DFT results

| formula | symmetry | system | functional | result | measured |
|---|---|---|---|---|---|
| LaCrRuO6 | No. 2 | - | r²SCAN+U | largest sphere-integrated spin magnetic moment 1.70 Bohr magnetons | - |
| BrCaHO | P6<sub>3</sub>mc | using the SrHOBr cell parameters | r2SCAN | static dielectric constant ε<sub>0</sub> 9.2 | - |
| AlLi<sub>3</sub>N<sub>2</sub> | Ia-3 | nitrogen-site carbon, position 24d, fractional coordinates 0.22, 0, 0.25, growth limit with the lowest E<sub>form</sub> for this defect | r²SCAN with HSE06 band edges | defect formation energy of the +2 charge state for E<sub>F</sub> at the valence band edge 1.24 eV; defect formation energy of the +1 charge state for E<sub>F</sub> at the valence band edge 0.85 eV; defect formation energy of the 0 charge state for E<sub>F</sub> at the valence band edge 1.84 eV; defect formation energy of the -1 charge state for E<sub>F</sub> at the valence band edge 3.94 eV | - |
| AsP<sub>2</sub>SSc<sub>4</sub> | P2/m | - | r2SCAN | 11 component of the elastic stiffness tensor in Voigt notation 191 GPa; 12 component of the elastic stiffness tensor in Voigt notation 49.9 GPa; 13 component of the elastic stiffness tensor in Voigt notation 60.7 GPa; 22 component of the elastic stiffness tensor in Voigt notation 190 GPa; 23 component of the elastic stiffness tensor in Voigt notation 61.7 GPa; 33 component of the elastic stiffness tensor in Voigt notation 178 GPa | - |
| K<sub>2</sub>MgTe<sub>2</sub> | Cmc2<sub>1</sub> | - | r²SCAN+rVV10 | max. k_t² 4.0 %; maximum longitudinal piezoelectric coefficient d<sub>33</sub> 16.9 pC/N; e<sub>33</sub>,max 0.26 C m⁻²; maximum e<sub>31</sub>,f 0.24 C m⁻²; g<sub>33</sub>,max 243.9 mV m/N; highest thin-film figure of merit for energy harvesting (e31,f²/ε) 0.9 GPa | - |
| AgGaGeSe<sub>4</sub> | I-4 | +2.4% axial strain along [100] at fixed cross-section | HSE06 | computed direct gap E<sub>g</sub>,dir 2.186 eV; strain energy 2.174 meV per atom; stress along the uniaxial loading direction (positive for tension) 1.105 GPa | unstrained Ag0.5Ga0.5Ge0.5Se2 (alloy, I-42d): band gap 2.01 eV (UV-Vis diffuse reflectance) |
| 2H-CuInO<sub>2</sub> | P6<sub>3</sub>/mmc | T = 600 K | r2SCAN | ω at 50% κ<sub>ph</sub> accumulation 57 1/cm; ω at 90% κ<sub>ph</sub> accumulation 156 1/cm | - |
| IrK<sub>2</sub>O<sub>7</sub>Sm<sub>2</sub> | R-3c | - | r2SCAN | largest sphere-integrated spin magnetic moment (4f moments omitted) 1.16 Bohr magnetons; relative energy of the lowest-lying non-altermagnetic spin structure (lowest altermagnet taken as zero) -14 meV per magnetic atom | - |